1. GeSn₂C₂ [Imm2]: PBE (remark: doubtful: it includes the strain energy of another functional's geometry) formation energy 0.94 eV per atom
2. NaZn₄N₃ [P-3m1]: r2SCAN formation energy -0.06 eV per atom
3. Cd4Se3S [P-43m]: PBE+D3(BJ) (remark: doubtful: it includes the strain energy of another functional's geometry) formation energy -0.57 eV per atom
4. Ba₂ScInO₅ [Ima2]: LDA formation energy -2.94 eV per atom
5. Rb₃MgPd₂F₉ [P4/mmm]: r2SCAN formation energy -2.60 eV per atom
6. NaLaOsH₆ [F-43m]: r2SCAN formation energy -0.59 eV per atom
7. Li₄PdPt₃H₄ [P4/mmm]: vdW-DF-cx formation energy -0.40 eV per atom
8. TaNbSi [P3m1]: PBEsol formation energy -0.06 eV per atom
9. rock salt CdS [Fm-3m]: LDA formation energy -0.60 eV per atom; vs experiment: CdS (hexagonal, P63mc): formation enthalpy -149.4 kJ/mol (298 K)
10. LaNi₂Si [R-3m]: r2SCAN formation energy -0.66 eV per atom
11. ordered Zr₀.₅Ti₀.₅Cl₄ [P2], SL with (m, n) = (1, 1): PBE+D3(BJ) formation energy -1.81 eV per atom
12. Hf₂Ga [I4/mcm]: PET-OMAD-S (machine-learned potential) formation energy -0.45 eV per atom
13. TcPt₃ [Pm-3m]: r2SCAN formation energy -0.04 eV per atom
14. BaSc₂Ac₂O₇ [I4/mmm]: PBE formation energy -3.34 eV per atom
15. Cs₃Na₂TaO₅ [P-1]: r2SCAN formation energy -2.10 eV per atom
16. KPbP [Imma]: WC (remark: doubtful: it includes the strain energy of another functional's geometry) formation energy -0.08 eV per atom
17. ordered Ta₀.₅Nb₀.₅B [P4/mmm]: PBEsol formation energy -0.66 eV per atom
18. ordered InTe₀.₁₂₅Se₀.₁₂₅S₀.₇₅ [Cm]: PET-OMAD-S (machine-learned potential) (remark: doubtful: it relaxed to a cell whose proportions differ from the given one's by over 8%) formation energy -0.48 eV per atom
19. BeZnS₂ [P-4m2]: PBE formation energy -0.91 eV per atom
20. CuMgVO₄ [Cmcm]: r2SCAN formation energy -2.28 eV per atom
21. MgAgAs-type LuPtSb: PET-OMat-S (machine-learned potential) formation energy -1.19 eV per atom
22. SbTeI [C2/m]: vdW-DF3-opt2 formation energy -0.22 eV per atom; vs experiment: formation enthalpy -55.9 kJ/mol, or -0.193 eV per atom (at 298 K, by electromotive force measurements)
23. CoOsF6 [R-3]: r²SCAN+U formation energy -2.05 eV per atom
24. Th3Ru2PtAl3 [P-62m]: r2SCAN formation energy -0.84 eV per atom
25. Y₁₂Ni₅Si₂ [Imm2]: r2SCAN formation energy -0.37 eV per atom
26. CaYHg2 [Fm-3m]: PBEsol formation energy -0.62 eV per atom
27. Hg9O [R-3m]: r²SCAN+rVV10 formation energy -0.04 eV per atom
28. PbSO₃ [R3m]: r2SCAN formation energy -1.32 eV per atom; vs experiment: PbSO3 (phase not stated): formation enthalpy -669.9 kJ/mol, or -1.389 eV/atom (298 K)
29. ScAlB₄ [Pbam]: r2SCAN formation energy -0.54 eV per atom
30. Na2ZnSnSe4 [I-4]: r²SCAN+rVV10 formation energy -0.89 eV per atom
31. CsLiZnO₂ [I-4m2]: HSE06 formation energy -1.53 eV per atom
32. CsCl-type FeRh: r2SCAN formation energy -0.23 eV per atom